Compound	Symmetry	observed	Functional	Remark	Result
Zn₈Se₇S	F4̄3m	-	DFT (r2SCAN)	-	C11 92.0 GPa; C12 54.1 GPa; C44 42.3 GPa
Sr5Ge2	C2/c	-	DFT (r2SCAN)	-	C11 40.3 GPa; C12 16.7 GPa; C13 13.7 GPa; C22 36.1 GPa; C23 17.2 GPa; C33 37.5 GPa
RbVBr₃	P6₃/mmc	-	r2SCAN+U+rVV10	-	C11 39.6 GPa; C12 13.1 GPa; C13 8.9 GPa; C33 43.8 GPa; C44 -0.2 GPa
TbCoSn₂	P1̄	-	DFT (r2SCAN)	-	C45 0.9 GPa; C46 0.2 GPa; C56 0.8 GPa
Zn₂NiIrO₆	P2₁/c	-	r2SCAN+U	-	C44 65.4 GPa; C55 80.9 GPa; C66 73.2 GPa; C15 -4.2 GPa; C25 -1.6 GPa; C35 -4.7 GPa
CoNi₄	I4/m	-	DFT (r2SCAN)	-	C16 -47.6 GPa
BiGa2S4	P4/nnc	-	DFT (r2SCAN)	-	C11 55.2 GPa; C12 -1.8 GPa; C13 7.4 GPa; C33 98.0 GPa; C44 15.8 GPa; C66 12.0 GPa
Mn₂Fe	Cm	-	DFT (r2SCAN)	-	C44 125 GPa; C55 78.4 GPa; C66 111 GPa; C15 -13.2 GPa; C25 3.1 GPa; C35 9.3 GPa
zircon-type YVO₄	-	C11 = 244.5 GPa (zircon, 300 K, ultrasonic), C12 = 48.9 GPa, C13 = 81.2 GPa, C33 = 313.7 GPa (zircon, 300 K, ultrasonic), C44 = 48.2 GPa (zircon, 300 K, ultrasonic), C66 = 16.2 GPa (zircon, 300 K, ultrasonic)	DFT (r2SCAN)	-	C11 252 GPa; C12 49.3 GPa; C13 88.1 GPa; C33 321 GPa; C44 49.2 GPa; C66 17.6 GPa
CeHf₃O₈	P1	-	DFT (r2SCAN)	-	C45 -6.5 GPa; C46 -5.5 GPa; C56 -5.8 GPa
tychite (Na₆Mg₂(CO₃)₄(SO₄))	-	-	DFT (r2SCAN)	-	C11 112 GPa; C12 39.2 GPa; C44 39.5 GPa
LaPt₄Cu	P6̄m2	-	DFT (r2SCAN)	-	C11 264 GPa; C12 134 GPa; C13 138 GPa; C33 268 GPa; C44 52.9 GPa
RbCa(CO₃)F	P6̄2m	-	DFT (r2SCAN)	-	C11 104 GPa; C12 44.8 GPa; C13 22.9 GPa; C33 109 GPa; C44 16.2 GPa
RhBO₃	R3̄c	-	DFT (r2SCAN)	-	C11 467 GPa; C12 171 GPa; C13 163 GPa; C33 252 GPa; C44 133 GPa; C14 50.4 GPa
C10H16BrN3	Cc	-	r2SCAN+rVV10	-	C11 12.5 GPa; C12 9.9 GPa; C13 9.5 GPa; C22 13.1 GPa; C23 10.1 GPa; C33 24.0 GPa
La2Co3Si5	Ibam	-	DFT (r2SCAN)	-	C44 89.4 GPa; C55 78.2 GPa; C66 98.9 GPa
Sr₆Te₅Se	C2/m	-	r2SCAN+rVV10	-	C11 68.5 GPa; C12 18.9 GPa; C13 26.5 GPa; C22 68.4 GPa; C23 26.4 GPa; C33 60.9 GPa
Re₃B	Cmcm	-	DFT (r2SCAN)	elastically unstable	C44 -19.0 GPa; C55 261 GPa; C66 242 GPa
RbCu₃S₂	C2/m	-	DFT (r2SCAN)	-	C46 8.2 GPa
C20H18N4	P-1	-	r2SCAN+rVV10	-	C45 4.1 GPa; C46 3.6 GPa; C56 2.4 GPa
Sr₃Al₂N₄	C2/c	-	DFT (r2SCAN)	-	C11 172 GPa; C12 67.8 GPa; C13 66.9 GPa; C22 184 GPa; C23 58.9 GPa; C33 166 GPa
Sc₂Co₂Ge	Immm	-	DFT (r2SCAN)	-	C44 31.1 GPa; C55 52.8 GPa; C66 76.8 GPa
GeSe₂	Fdd2	-	r2SCAN+rVV10 and r2SCAN	-	C44 7.3 GPa; C55 17.3 GPa; C66 13.5 GPa
La₄BiAs₂P	P2/m	-	r2SCAN+rVV10	-	C11 118 GPa; C12 35.8 GPa; C13 48.2 GPa; C22 118 GPa; C23 48.2 GPa; C33 106 GPa
SrAl₂(P₂O₇)₂	P1̄	-	DFT (r2SCAN)	-	C44 69.8 GPa; C55 67.8 GPa; C66 43.9 GPa; C14 6.4 GPa; C15 -17.1 GPa; C16 17.7 GPa
NiRhNbO₆	P4₂nm	-	r2SCAN+U	-	C11 241 GPa; C12 171 GPa; C13 154 GPa; C33 346 GPa; C44 96.6 GPa; C66 185 GPa
K₂PtAs₂	Cmcm	-	r2SCAN+rVV10	-	C11 43.7 GPa; C12 18.1 GPa; C13 7.3 GPa; C22 41.8 GPa; C23 25.5 GPa; C33 52.4 GPa
triplite-type Co2(PO4)F	C2/c	-	r2SCAN+U	-	C46 3.5 GPa
gamma-InSe	R3m	C33 = 36 GPa	r2SCAN+rVV10	-	C11 71.6 GPa; C12 23.8 GPa; C13 12.8 GPa; C33 32.7 GPa; C44 9.8 GPa; C14 3.0 GPa
CaLa₃Zn₂	P4/mmm	-	DFT (r2SCAN)	-	C11 58.9 GPa; C12 26.8 GPa; C13 20.7 GPa; C33 34.1 GPa; C44 23.6 GPa; C66 27.5 GPa
Sr₃Ga₂Sn₂	Immm	-	DFT (r2SCAN)	-	C11 96.9 GPa; C12 16.3 GPa; C13 21.1 GPa; C22 71.8 GPa; C23 17.7 GPa; C33 83.9 GPa
NiSeO3·2H2O	P21/c	-	r2SCAN+U	-	C44 36.2 GPa; C55 22.4 GPa; C66 24.2 GPa; C15 6.0 GPa; C25 -8.5 GPa; C35 2.7 GPa